Computed values

Task: estimate the rev-vdW-DF2 result for VSnPt<sub>2</sub>S<sub>8</sub> (vanadium tin platinum sulfide) [P3m1].
Answer: calculated band gap 0.00 eV

Task: estimate the r2SCAN result for LuYRh8B8 [P-4m2].
Answer: volume 11.5 Å³/atom

Task: estimate the PBEsol result for RbAg2H2F [I4/mmm].
Answer: lowest optical phonon at the zone centre (negative if imaginary) -698.2 cm⁻¹

Q: What does r2SCAN give for Sc3Ni [Pnma]?
A: The width of hyperbolic range is 0.00 eV and the mean interband ε2 from 800 to 2500 nm is 29.

Task: estimate the DD-RSH-CAM result for a Li<sub>Sr</sub> center in Sr<sub>2</sub>TaN<sub>3</sub> (strontium tantalum nitride) [Cmc2<sub>1</sub>] (remark: further charges may be stable).
Answer: transition level above valence band (0/-1) 1.11 eV and transition level below conduction band (0/-1) 2.77 eV

Q: What does r2SCAN give for Ti<sub>8</sub>Rh<sub>7</sub>Al<sub>15</sub> intermetallic [Imm2]?
A: The energy of formation is -0.83 eV/atom.

Q: What does r2SCAN give for SrAu<sub>2</sub>GaSn intermetallic [P4/nmm]?
A: The interband ε2 (3 eV) is 9.3 and the interband ε2 (5 eV) is 5.8.

Q: What does r2SCAN give for MgHfRhIr [F-43m]?
A: The states at the Fermi level per eV per atom of its element (Hf 5d) is 0.16, the states at the Fermi level per eV per atom of its element (Rh 4d) is 0.16 and the states at the Fermi level per eV per atom of its element (Ir 5d) is 0.072.

Q: What does r2SCAN give for ZrMoN2 [P-6]?
A: The volume is 11.7 Å³/atom.

Q: What does PBEsol give for Nb<sub>4</sub>N<sub>5</sub> (niobium nitride) [I4/m] (uniaxial strain ∥ [100]: -0.75%)?
A: The lowest optical phonon at the zone centre (negative if imaginary) is 142.3 cm⁻¹.

Q: What does r2SCAN shifted to the HSE06 gap give for K<sub>2</sub>HoNpO<sub>6</sub> (potassium holmium neptunium oxide) [Fm-3m]?
A: The onset of direct absorption at 10 per μm is 3.99 eV, the direct absorption at 589 nm is 0.00 per μm and the efficiency of an ideal solar cell 0.5 μm thick by direct absorption is 0.2 %.

Task: estimate the LDA result for MoMnFeAl intermetallic [P4mm] (under biaxial strain of +3.6% in the (100) plane).
Answer: density of states within about 0.2 eV of the Fermi level 0.489 states/eV per atom, mean Fermi velocity 2.607 10⁵ m/s, energy relative to the unstrained cell 39.73 meV/atom and mean in-plane stress, positive in tension 14.35 GPa

Q: What does HISS give for silver orthoperiodate (Ag<sub>5</sub>IO<sub>6</sub>) [R-3c] (r2SCAN-optimized structure)?
A: The calculated least direct gap is 1.93 eV.
Experiment gives Ag5IO6 (R-3c) a band gap of 1.4 eV (optical).

Q: What does r2SCAN+rVV10 give for Ca2Pt2Si [C2/c]?
A: The net moment is 0.00 μB/atom.

Q: What does HSE06 give for RbYbO<sub>2</sub> (rubidium ytterbium oxide) [R-3m]?
A: The electronic permittivity is 3.38, the refractive index is 1.84, the birefringence is 0.093, the reflectance below the gap is 0.087 and the electronic polarisability is 6.94 Å³ per formula unit.

Q: What does r2SCAN+rVV10 give for TlIn<sub>2</sub>GaSe<sub>4</sub> (thallium indium gallium selenide) [I222]?
A: The mean Bader basin volume (Tl) is 27.3 Å³, the mean Bader basin volume (In) is 22.7 Å³, the mean Bader basin volume (Ga) is 14.1 Å³ and the mean Bader basin volume (Se) is 31.6 Å³.

Task: estimate the r2SCAN+rVV10 result for the single-layer WSSe (S side down)/Pd(111) interface.
Answer: unrelaxed work of separation 1.268 J/m², spacing 2.269 Å, work function of the contact 5.285 eV and change of vacuum level on adding the sheet -1.085 eV

Task: estimate the r2SCAN result for ScTaSn intermetallic [P4/nmm].
Answer: states at the Fermi level 0.63 per eV per atom

Q: What does r2SCAN+rVV10 give for CdS [P63mc]?
A: The mean phonon frequency (Cd) is 99 cm-1 and the mean phonon frequency (S) is 251 cm-1.

Q: What does r2SCAN give for a (112)-oriented surface of SrMg<sub>6</sub>In<sub>2</sub> intermetallic [P4/mmm]?
A: The work function is 3.77 eV.

Q: What does r2SCAN+rVV10 give for Ba<sub>3</sub>SrPt intermetallic [C2/m]?
A: The states at the Fermi level per eV per atom of its element (Ba 5d) is 0.63, the states at the Fermi level per eV per atom of its element (Sr 4d) is 0.49 and the states at the Fermi level per eV per atom of its element (Pt 5d) is 0.033.

Q: What does r2SCAN shifted to the HSE06 gap + spin-orbit coupling give for BiMgIO6 [P312]?
A: The calculated onset above band gap is 0.11 eV, the onset of direct absorption at 10 per μm is 3.37 eV, the direct absorption at 589 nm is 0.00 per μm and the efficiency of an ideal solar cell 0.5 μm thick by direct absorption is 9.0 %.

Task: estimate the r2SCAN, for the best-conducting or the mean polarisation result for YPdZn intermetallic [Pnma] (remark: above a zero of ε1 at 6.88 eV that is too damped to count).
Answer: energy of the lowest plasmon for the best-conducting or the mean polarisation 12.52 eV

Task: estimate the r2SCAN+rVV10 result for C<sub>19</sub>H<sub>10</sub>O<sub>3</sub> [P-1].
Answer: electron mass (at 2° from a) 4.4 m_e and electron mass (at 3° from c) 8.8 m_e